Calculated properties

Ca3ZnO in Pm-3m
functional: DFT (LDA)
volume: 21 Å³/atom

Sr2Hf3S8 in C2/m, under an applied pressure of 2 GPa
functional: PET-MAD-S 1.6 (machine-learned potential)
volume: 25 Å³/atom

BaCuAlSi2 in I-4m2, -0.8% strain applied along the [001] axis
functional: DFT (r2SCAN)
volume: 20 Å³/atom

monoclinic WP2, +3% strain applied along the [100] axis
functional: SG4
volume: 15 Å³/atom
measured: unstrained WP2 (C2/m): volume = 14.60 Å³/atom (diffraction)

Y5InN6 in P2/m
functional: DFT (PBEsol)
volume: 14 Å³/atom

ZnSiAs2 in R3m
functional: vdW-DF-cx
volume: 22 Å³/atom

EuAuGe in Imm2
functional: DFT (r2SCAN)
volume: 22 Å³/atom
measured: volume = 22.27 Å³/atom (diffraction)

Ca6Bi3IBr2 in C2/m
functional: DFT (r2SCAN)
volume: 34 Å³/atom

Y3MgPd4 in P4/mmm
functional: DFT (r2SCAN)
volume: 20 Å³/atom

NaAu2Ga4 in Pnma
functional: DFT (r2SCAN)
volume: 19 Å³/atom
measured: volume = 19.05 Å³/atom (293 K, diffraction)

Cd3STe2 in Imm2, (001) plane strained biaxially by -1%
functional: DFT (r2SCAN)
volume: 31 Å³/atom

orthorhombic CaZrO3 in Pnma
functional: DFT (r2SCAN)
volume: 13 Å³/atom
measured: volume = 12.87 Å³/atom (diffraction)

Sr2InAl3 in Cm
functional: DFT (r2SCAN)
volume: 26 Å³/atom

α-N2O4, spin-paired calculation
functional: r2SCAN+rVV10
volume: 12 Å³/atom
measured: N2O4 (Im-3): volume = 12.94 Å³/atom (100 K, diffraction)

LaY3Pd2 in Pmc2_1
functional: DFT (r2SCAN)
volume: 26 Å³/atom

MoOCl4 in I4
functional: r2SCAN+rVV10
volume: 23 Å³/atom

Ag2In2GeO6 in C2/m
functional: MACE-MPA-0+D3(BJ) (machine-learned potential)
volume: 15 Å³/atom

Ni3TiTe5 in P21/m
functional: r2SCAN+rVV10
volume: 23 Å³/atom

Rh2Si2Se in P-3m1
functional: r2SCAN+rVV10
volume: 16 Å³/atom

Zr2TiAuC in P4/mmm
functional: DFT (r2SCAN)
volume: 17 Å³/atom

CoPt3Si8 in Cmmm
functional: r2SCAN+SOC
volume: 15 Å³/atom

Gd2Sn1.5Ru0.5O7 in Fd-3m, randomly mixed alloy
functional: DFT (r2SCAN)
volume: 13 Å³/atom

Ag3Sc2InSe6 in C2/m
functional: optB88-vdW
volume: 28 Å³/atom

Ag3Zn2F7 in I4/mmm
functional: PET-MAD-S 1.6 (machine-learned potential)
volume: 13 Å³/atom

Ca3Ga3Al in Imm2
functional: DFT (r2SCAN)
volume: 25 Å³/atom

Ga2TeS in P-3m1, P-3m1 configuration, 17% heteroatomic pairs
functional: r2SCAN+D3(BJ)
volume: 26 Å³/atom

Mn3Ni in Pm-3m
functional: MEAM (force field)
volume: 12 Å³/atom

Na4In3GaO8 in R-3m
functional: DFT (r2SCAN)
volume: 12 Å³/atom

Co2P2O7 in P-1
functional: r2SCAN+U
volume: 11 Å³/atom
measured: Co2P2O7 (P21/c): volume = 10.99 Å³/atom (173 K, diffraction)

MoAl5 in P6322
functional: DFT (r2SCAN)
volume: 15 Å³/atom
measured: volume = 15.43 Å³/atom (diffraction)

ZnMoN2 in P6_3mc, (10-10) plane strained biaxially by +1%
functional: PET-MAD-S 1.6 (machine-learned potential)
volume: 11 Å³/atom

SrPtIn3 in I4mm
functional: DFT (r2SCAN)
volume: 26 Å³/atom